DFT results

Fe5O2F8 [P2_1] by r2SCAN+U -> magnetic moment per atom 0.00 μB per atom
HfRhIrSn [I-4m2] by DFT (r2SCAN) -> lightness in the CIE L*a*b* color space 77, a* value 2, b* coordinate in CIELAB colour space -1, CIELAB chroma 2
YNiZn [Pnma] by DFT (r2SCAN) -> 44 component of the elastic stiffness tensor in Voigt notation 55.9 GPa, 55 component of the elastic stiffness tensor in Voigt notation 28.9 GPa, 66 component of the elastic stiffness tensor in Voigt notation 32.0 GPa
hexagonal close-packed Li by DFT-PBEsol (remark: doubtful: the k-mesh, or the interpolation on it, may be too coarse) -> mean NN distance 3.026 angstrom, lattice constant a 3.026 angstrom, length of lattice vector c 5.066 angstrom [experimental value: a = 3.111 Å (β (A3, hcp), below 78 K)]
NaTlSnBr6 [P-31c] by r2SCAN+rVV10 -> electric field gradient V_zz at Na 0.25 ×10²¹ V/m², EFG asymmetry (Na) 0.00, magnitude of C_Q(Na) 0.623 MHz, Na NQR frequency ν_NQR (highest line) 0.311 MHz, electric field gradient V_zz at Tl -0.53 ×10²¹ V/m², EFG asymmetry (Tl) 0.00
AcOCl [P4/nmm], calculated at 600 K by DFT (r2SCAN) -> median group velocity of heat-carrying phonons along the direction of highest thermal conductivity 1.7 km/s, median relaxation time of heat-carrying phonons along the highest-κ direction 4.0 ps
Cd4Zn2Se5Te [Cm] by r2SCAN-L -> directionally averaged hole effective mass (harmonic mean) 0.269 m_e
LiMnSb [P4/nmm] by DFT (r2SCAN) (remark: not the ground state; doubtful; without LO-TO splitting) -> highest optical phonon frequency at Γ 304 1/cm
ordered Mg0.2Zn0.8O [P3m1], N_O, growth environment in which the defect forms most readily, lattice site 1b (1/3, 2/3, 0.42) by r2SCAN with HSE06 band edges -> formation energy at the VBM for charge state +1 2.42 eV, formation energy at the VBM for charge state 0 2.34 eV, formation energy at the VBM for charge state -1 3.95 eV
Sr2Rh4PdSb3 [P-4m2] by DFT (r2SCAN) -> ε_2 at 3 eV excluding the intraband (Drude) term 9.5, ε_2 at 5 eV excluding the intraband (Drude) term 5.5
In0.1875Ga0.8125N/Al0.0625Ga0.9375N heterojunction, coherently strained to (0001)-oriented ZnO by HSE06 + SOC -> CBO (Al0.0625Ga0.9375N relative to In0.1875Ga0.8125N) 0.525 eV, calculated energy gap of In0.1875Ga0.8125N 2.402 eV, calculated energy gap of Al0.0625Ga0.9375N 3.141 eV
InNbO4 [F-43m] by DFT-PBEsol (remark: without LO-TO splitting) -> highest optical phonon frequency at Γ 976 1/cm [experimental value: InNbO4 (P2/c): highest zone-centre phonon 817 cm⁻¹ (powder, Raman spectroscopy)]
Ba2CaCu3O6 [P4/mmm] by DFT (r2SCAN) -> volume dependence of the magnetic moment, ∂ln m/∂ln V 3.95, bulk modulus −V(∂P/∂V) 84.9 GPa
Mn3Mo [Immm], -2.4% biaxial strain in the (001) plane, other dimensions held by DFT-PBEsol -> minimum optical phonon frequency ω_min at the Γ point (imaginary modes negative) 147.3 1/cm
MoO2Te [P-1], calculated at 600 K by r2SCAN+U (remark: metallic, and in good metals electrons carry most of the heat; the lattice part leaves out scattering by electrons, so may be too high) -> κ_lat (a axis) 3.5 W/m·K, b-axis lattice thermal conductivity 3.6 W/m·K, LTC along the c-axis 2.9 W/m·K
MnCu4In(0001) surface [P6_3mc], Mn-terminated, with Cu beneath and, on the other side, terminated by 3 Cu, with In beneath by DFT (r2SCAN) -> surface energy γ̄ (mean of top and bottom surfaces) 1.51 J m⁻², mean direction-averaged surface stress (tensile positive) 0.6 N/m